Calculated properties

## Sn2Sb2Te5 [P-3m1]
HSE06 results
calculated band gap: 0.0 eV

## MoZrN2 [Pnma]
r2SCAN+rVV10 results
calculated band gap: 0.0 eV

## HgTlBr3 [Pm-3m]
r²SCAN results
calculated band gap: 0.0 eV

## GaZrSc2C [P4/mmm], on the lattice of Sc2TiGaC
PBEsol results
calculated band gap: 0.0 eV

## NaMn6P7O24 [P2_1/m]
r2SCAN+U results
calculated band gap: 4.0 eV

## CaIrO3-type MgGeO3
HSE06 results
calculated band gap: 4.8 eV
lab value: MgGeO3 (Pbca): optical gap 5.68 eV (polycrystal, 295 K, diffuse reflectance)

## pyrochlore Bi2Sn2O7 [Fd-3m], +2% biaxial strain in the (110) plane
r2SCAN+D3(BJ) results
calculated band gap: 3.1 eV
lab value: unstrained Bi2Sn2O7 (phase not stated): optical gap 2.79 eV (powder, direct-transition Tauc plot, UV-vis diffuse reflectance)

## AgRuSrP [P4/nmm], (100) slab, 7.9 Å film
PBEsol results
calculated band gap: 0.0 eV